Compound; Space group; Case; Functional; Remark; Theoretical band gap [eV]; experiment
Ga7As6Sb; R3m, rhombohedral; -; hybrid DFT (HSE06); -; 0.47; -
HfTi4S10; P-3m1; +1.5% biaxial strain in the (0001) plane; rVV10; doubtful: the gap is so narrow that the bands may be crossed or inverted; 0.08; -
cubic aluminum phosphide; -; -; r2SCANh; -; 2.41; band gap = 2.45 eV (300 K, indirect absorption edge)
Ca2InSbO6; R3; -; hybrid DFT (HSE06); -; 3.95; Ca2InSbO6 (P21/c): band gap = 4.5 eV (powder, diffuse reflectance)
C6H4N2S4; P2_1/c, monoclinic; -; hybrid DFT (HSE06); -; 2.85; -
DyRb3O3; C2/m, monoclinic; -; hybrid DFT (HSE06); 4f levels left out; 3.46; -
Sn2ZnPb3Te6; Amm2, orthorhombic; at the lattice parameters of Pb3CdSn2Te6; HISS; doubtful; 0.50; -
tetrahydroxydiboron (H4B2O4); P2_1/c, monoclinic; -; PBE0; -; 7.19; -
tricalcium aluminate (Ca3Al2O6); I4/mmm, tetragonal; -; PBE0; -; 4.94; -
CoIrW2; I4/mmm, tetragonal; -; hybrid DFT (HSE06); -; 0.00; -
ZnFeO5P; Cc, monoclinic; -; hybrid DFT (HSE06); -; 3.60; -
YAgPd6O8; Pm-3; -; hybrid DFT (HSE06); -; 0.51; -
Al2CuAgO4; P-6m2, hexagonal; -1.2% isotropic strain within the (0001) plane; TASK; -; 1.64; -
indium oxide (In2O3); Cmc2_1, orthorhombic; +3% isotropic strain within the (001) plane; DFT (PBEsol); -; 1.05; unstrained In2O3 (Ia-3): band gap = 2.61 eV (indirect)
BaK2Br6; P-1, triclinic; -; hybrid DFT (HSE06); -; 3.07; -
SnMgPb2Cl8; P2/m, monoclinic; -; hybrid DFT (HSE06); -; 3.65; -
Ti3CuS6; R3m, rhombohedral; -; DFT (r2SCAN); -; 0.00; -
ZnAg4La; Cmmm, orthorhombic; -; hybrid DFT (HSE06); -; 0.00; -
Ga4Zn; Fmmm, orthorhombic; -; DFT (r2SCAN); -; 0.00; -
Ag8Ca3Sr; Cm, monoclinic; -; DFT (PBEsol); -; 0.00; -
InGeO3; P-31m, trigonal; -; hybrid DFT (HSE06); -; 2.80; -
In2Sb2Al3As7; R3m; -; WC; -; 0.00; -
Zn5BeS4Te2; R3, rhombohedral; -; hybrid DFT (HSE06); -; 2.21; -
AgRbB2Cl8; R-3, rhombohedral; -; r2SCAN+rVV10; -; 4.66; -